Computed values

Ba2SnTe4 [P21/c]
functional: r2SCAN+rVV10
EFG V_zz (Sn): -2.55 ×10²¹ V/m²
Sn-site field-gradient asymmetry parameter: 0.97

Zr₃Co₂CuAl₃ [P6̄2m, hexagonal]
functional: r²SCAN
average interband ε₂ between 800 and 2500 nm: 35

Rh₄PdBe₅ [P4/mmm, tetragonal]
functional: r²SCAN
electronic density of states at the Fermi level N(E_F): 0.41 per eV per atom

CaGaN [P4/nmm]
functional: r²SCAN
volumetric mass density: 4.32 g/cm^3
energy relative to competing phases: -12 meV/atom
E_coh per atom: 4.10 eV atom⁻¹
N(E_F): 0.14 per eV per atom
observed: CaGaN (phase not stated): density = 4.268 g/cm³ (tetragonal, X-ray density)

CuGaTeS [Cc, monoclinic], electrons
functional: r2SCAN with spin–orbit coupling
thermoelectric power at 900 K and a carrier density of 1e+18 cm⁻³: -435 uV/K
thermoelectric power at 900 K and a carrier density of 1e+19 cm⁻³: -263 uV/K
thermoelectric power at 900 K and a carrier density of 1e+20 cm⁻³: -166 uV/K

Al₅Se₈ [F4̄3m, cubic]
functional: r²SCAN
abs. cross section per particle volume (small sphere in water, 400–700 nm): 0.79 μm²/μm³
abs. cross section per particle volume (small sphere in water, 700–1350 nm): 9.3 μm²/μm³

CsNaOsO₄ [I4̄, tetragonal], under biaxial strain of -1.5% in the (100) plane
functional: HSE
theoretical E_gap: 2.56 eV

CuBS2 [I-42d], +1.6% biaxial strain in the (100) plane
functional: r²SCAN
theoretical minimum direct band gap: 2.071 eV
observed: unstrained CuBS2 (I-42d): band gap = 3.61 eV (powder, UV-Vis diffuse reflectance)

stannite-type CuZn₂GaS₄
functional: r²SCAN
lattice thermal conductivity along the a axis at 300 K from the Boltzmann transport equation with r2SCAN: 15.87 W/(m K)
κ_lat,b (300 K, BTE, r2SCAN): 15.87 W/(m K)
κ_L,c(300 K) from DFT (r2SCAN) + phonon BTE: 16.80 W/(m K)
phonon mean free path at 50% cumulative lattice thermal conductivity at 300 K (BTE, r2SCAN): 310.2 nm
average lattice thermal conductivity κ_L at 300 K without isotope scattering (Boltzmann transport equation, r2SCAN): 16.43 W/(m K)
four-phonon (4ph) share of scattering among the phonons responsible for heat transport at 300 K from the Peierls–Boltzmann equation in r2SCAN: 14.6 %

NaSr₃RhO₆ [R3̄c, rhombohedral]
functional: r²SCAN
mean Na on-site force constant: 78 N/m
mean Sr on-site force constant: 113 N/m
mean Rh on-site force constant: 559 N/m
mean O on-site force constant: 143 N/m

Ba7Bi3N2 [Cmmm]
functional: r2SCAN+rVV10
NN Ba–N separation: 2.58 Å
NN Ba–Bi separation: 3.58 Å

CuGeF₆ [P1̄, triclinic]
functional: r²SCAN
stiffness matrix element C24: -11.1 GPa
stiffness matrix element C25: 5.9 GPa
stiffness matrix element C26: -3.9 GPa
stiffness matrix element C34: 18.9 GPa
stiffness matrix element C35: -8.1 GPa
stiffness matrix element C36: -3.8 GPa

Sc2HfSe4 [C2/m]
functional: r²SCAN
theoretical SOC-corrected band gap: 0.00 eV

AuSiAs [C2], holes
functional: r2SCAN with spin–orbit coupling
remark: The undoped crystal's own electrons and holes change the coefficient by 10 μV/K or more up to 10¹⁸ per cm³ at 600 K and up to 10¹⁹ at 900 K, and the second set's often at heavier doping and lower temperature too. Those values hang on the gap, and on giving electrons and holes the same relaxation time. r2SCAN usually makes a gap too narrow. HSE06 gives these bands a gap of 0.78 eV
maximum power factor divided by relaxation time at 300 K: 22 ×10¹⁰ W/(m K² s)
maximum power factor divided by relaxation time at 600 K: 66 ×10¹⁰ W/(m K² s)
maximum power factor divided by relaxation time at 900 K: 110 ×10¹⁰ W/(m K² s)

Cs3RbI4 [Cmmm]
functional: GGA-PBEsol
conduction-band effective mass: 0.33 m₀

InAlO₃ [Pnma, orthorhombic], compare: mixture
functional: LDA
volume in the local-density approximation: 9.54 A^3/atom
formation energy in the local density approximation: -2.617 eV atom⁻¹